[r2SCAN] Cs2MgCl4 (I4/mmm): a-axis lattice constant = 5.102 Å, lattice parameter c = 16.96 Å, density = 3.248 g cm⁻³, average nearest-neighbour interatomic distance = 2.809 Å, mean nearest-neighbour distance of Cl = 2.526 Å
[HSE06] trigonal La3Lu2O9Y (P3m1): a-axis lattice constant = 3.773 Å, lattice parameter c = 17.87 Å, density = 7.534 g cm⁻³, average nearest-neighbour interatomic distance = 2.321 Å, smallest first-neighbour distance of lutetium = 2.179 Å, longest Lu–neighbour distance in the first coordination sphere = 2.230 Å
[r2SCAN] tetragonal NiPd2Ta (P4/mmm), -2.4% biaxial strain in the (001) plane: a-axis lattice constant = 3.738 Å, lattice parameter c = 4.001 Å, density = 13.44 g cm⁻³, average nearest-neighbour interatomic distance = 2.643 Å, smallest first-neighbour distance of tantalum = 2.643 Å, longest Ta–neighbour distance in the first coordination sphere = 2.738 Å
[PBEsol] orthorhombic Ni4Si4V3 (Immm): a-axis lattice constant = 3.604 Å, b-axis lattice constant = 6.248 Å, lattice parameter c = 11.75 Å
[r2SCAN] cubic Ta15W (Pm-3m), point defect Nb_Ta (site 1 of 4), 1 in 30: a-axis lattice constant = 6.592 Å, average distance from the dopant site to its 8 nearest neighbors = 2.882 Å, ΔV_atom/V_atom = -0.002 %
[r2SCAN] trigonal Au5BiIn4 (P3m1): a-axis lattice constant = 4.524 Å, lattice parameter c = 13.24 Å, density = 11.70 g cm⁻³, average nearest-neighbour interatomic distance = 2.803 Å
[r2SCAN] tetragonal GeP4SnZn2 (I-4): a-axis lattice constant = 5.547 Å, lattice parameter c = 11.04 Å
[r2SCAN] TiNiSi4 (R-3m): a-axis lattice constant = 3.657 Å, lattice parameter c = 22.70 Å, density = 4.147 g cm⁻³, average nearest-neighbour interatomic distance = 2.354 Å
[r2SCAN] orthorhombic AlN2Sc (Pmmm): a-axis lattice constant = 3.006 Å, b-axis lattice constant = 4.361 Å, lattice parameter c = 9.068 Å, density = 4.189 g cm⁻³, average nearest-neighbour interatomic distance = 2.094 Å
[r2SCAN] tetragonal FeGaMnW (P4_222), at 15 GPa: a-axis lattice constant = 5.751 Å, lattice parameter c = 5.739 Å, density = 12.75 g cm⁻³, average nearest-neighbour interatomic distance = 2.479 Å, smallest first-neighbour distance of manganese = 2.472 Å, longest Mn–neighbour distance in the first coordination sphere = 2.505 Å
[PBEsol] barium hexaferrite (BaFe12O19): a-axis lattice constant = 5.606 Å, lattice parameter c = 22.159 Å; vs experiment: a = 5.89, c = 23.22 Å
[vdW-DF2] Ca4GdO(BO3)3 (Cm): a-axis lattice constant = 8.211 Å, b-axis lattice constant = 16.336 Å, lattice parameter c = 3.607 Å, β angle = 101.16 °; vs experiment: a = 8.105, b = 16.032, c = 3.56 Å (295 K, powder XRD, on the paper's own axes)
[r2SCAN] rhombohedral Li3S3Sb (R-3): a-axis lattice constant = 7.110 Å, lattice parameter c = 20.07 Å, density = 2.708 g cm⁻³, average nearest-neighbour interatomic distance = 2.465 Å, smallest first-neighbour distance of sulfur = 2.458 Å, longest S–neighbour distance in the first coordination sphere = 2.507 Å
[HSE06] hexagonal Cl3Zr (P6_3/mcm): a-axis lattice constant = 7.171 Å, lattice parameter c = 6.092 Å; vs experiment: a = 6.36 Å (β-TiCl3 type, X-ray diffraction)
[r2SCAN] monoclinic AlHf2Ni5Pt8 (Cm), middle pair: a-axis lattice constant = 11.15 Å, b-axis lattice constant = 11.16 Å, lattice parameter c = 7.890 Å, shortest Al–Al distance = 3.575 Å
[r2SCAN] tetragonal GaMg2Ti (P4/mmm), point defect Sc_Ti, 1 in 8: a-axis lattice constant = 4.073 Å, lattice parameter c = 4.347 Å, average distance from the dopant site to its 12 nearest neighbors = 2.995 Å, ΔV_atom/V_atom = 1.394 %
[r2SCAN] rhombohedral BiKSTe (R3m), point defect I_Te, 1 in 7: a-axis lattice constant = 4.416 Å, lattice parameter c = 23.23 Å, average distance from the dopant site to its 3 nearest neighbors = 3.458 Å, ΔV_atom/V_atom = 2.234 %
[r2SCAN] BaSrBi4O12 (C2/m), +0.8% biaxial strain in the (001) plane: a-axis lattice constant = 12.56 Å, b-axis lattice constant = 9.791 Å, lattice parameter c = 5.571 Å, density = 6.816 g cm⁻³, average nearest-neighbour interatomic distance = 2.173 Å, smallest first-neighbour distance of bismuth = 2.108 Å
[r2SCAN] hexagonal AsC2V4Zn (P-6m2), +1.5% uniaxial strain along [11-20]: a-axis lattice constant = 3.020 Å, lattice parameter c = 11.98 Å, density = 6.406 g cm⁻³, average nearest-neighbour interatomic distance = 2.171 Å, smallest first-neighbour distance of zinc = 2.736 Å, longest Zn–neighbour distance in the first coordination sphere = 3.057 Å
[r2SCAN] defect stannite Ga2Se4Zn, point defect Si_Ga, 1 in 10: a-axis lattice constant = 5.499 Å, lattice parameter c = 11.21 Å, average distance from the dopant site to its 4 nearest neighbors = 2.339 Å, ΔV_atom/V_atom = 0.661 %
[r2SCAN] zinc-blende GeSi, at 4.5 GPa: a-axis lattice constant = 5.456 Å, density = 4.119 g cm⁻³, average nearest-neighbour interatomic distance = 2.363 Å, smallest first-neighbour distance of germanium = 2.363 Å, longest Ge–neighbour distance in the first coordination sphere = 2.363 Å, change in cell volume = -4.657 %
[AM05] tetragonal Ag2Cs2S4Ti (P4_2/mcm): a-axis lattice constant = 5.976 Å, lattice parameter c = 13.822 Å; vs experiment: a = 6.024, c = 13.566 Å (153 K, X-ray diffraction)
[r2SCAN] TiIr4 (I4/m): a-axis lattice constant = 6.081 Å, lattice parameter c = 3.883 Å, density = 18.89 g cm⁻³, average nearest-neighbour interatomic distance = 2.686 Å, average distance between Ti and its 12 nearest neighbours = 2.734 Å
[PBE] C15 NdPt2: a-axis lattice constant = 7.805 Å; vs experiment: a = 7.694 Å (C15 Cu2Mg type)